r2SCAN+rVV10 run on LaIrSi-type BaPtAs, (210)-oriented surface, Pt termination above Pt and BaAs finished: work function Φ = 3.0 eV
AM05 run on fct CoPt, spins 120° spiral finished: N(E) within ~0.4 eV of EF = 1.789 states/eV per atom, maximum local spin moment = 1.616 μ_B [experimental value: CoPt (P4/mmm): ordered moment = 1.7 μB (for Co, on a powder)]
r2SCAN + spin-orbit coupling run on Ni2Pt3Cu (P4/mmm) finished: spin contribution to the magnetization = 0.42 T
r2SCAN+rVV10 run on CaLa2BiN (P4/mmm) finished: Vzz at the N nucleus = 2.86 ×10²¹ V/m², η of the EFG at N = 0.00, magnitude of the N quadrupole coupling constant = 1.41 MHz, highest NQR transition frequency for N = 1.06 MHz
r2SCAN+rVV10 run on FeTiTe3 (P2_1/m) finished: unsigned on-site spin magnetic moment (Fe, w/ SOC) = 3.08 μ_B, unsigned on-site spin magnetic moment (Ti, w/ SOC) = 0.35 μ_B
r2SCAN run on Ag3PO4 (C2/c), (11-1) surface, ending in half a plane of Ag over O finished: outward relaxation of surface Ag atoms relative to the slab center = -0.11 angstrom
r2SCAN run on Ba3In2Al2 (C2/m) finished: Ba 5p orbital occupancy per atom = 6.0, centre of gravity of the occupied Ba 5p states with respect to the Fermi energy = -14.05 eV, In 5s orbital occupancy per atom = 1.5, centre of gravity of the occupied In 5s states with respect to the Fermi energy = -5.07 eV, In 5p orbital occupancy per atom = 2.7, centre of gravity of the occupied In 5p states with respect to the Fermi energy = -1.20 eV
r2SCAN run on CrRh6Pt (P4/mmm) finished: unsigned on-site spin magnetic moment (Cr, w/ SOC) = 2.59 μ_B, unsigned on-site spin magnetic moment (Pt, w/ SOC) = 0.22 μ_B, total spin mag. moment incl. SO coupling = 0.96 μB per formula unit
r2SCAN run on cubic perovskite barium zirconate finished: single-crystal elastic constant C33 = 319 GPa, single-crystal elastic constant C44 = 91.0 GPa, single-crystal elastic constant C66 = 91.0 GPa
r2SCAN run on La2Ru2Ge (C2/c) finished: bare intraband plasma frequency ħω_p = 1.55 eV, lowest unscreened intraband plasma energy over electric-field directions = 1.49 eV, energy of the lowest-lying plasmon = 12.42 eV, solar absorptance αs (opaque) = 42 %, luminous transmittance T_lum for a 10 nm thin film = 16 %, spectral width of the hyperbolic regime = 0.00 eV
HSE06 run on AgCuP2S6 (C2/c) finished: calculated lowest direct bandgap = 2.67 eV, calculated energy gap including spin-orbit interaction = 2.65 eV
r2SCAN+rVV10 run on PuCBr (C2/m) finished: plasma frequency = 0.54 eV, Fermi-surface rms average of vF = 1.74 ×10⁵ m/s, interconnect figure of merit ρλ = 392 ×10⁻¹⁶ Ω m², lowest free-carrier plasma energy = 0.03 eV, largest principal value of ωp = 0.90 eV, ρλ along the most favorable axis = 151 ×10⁻¹⁶ Ω m²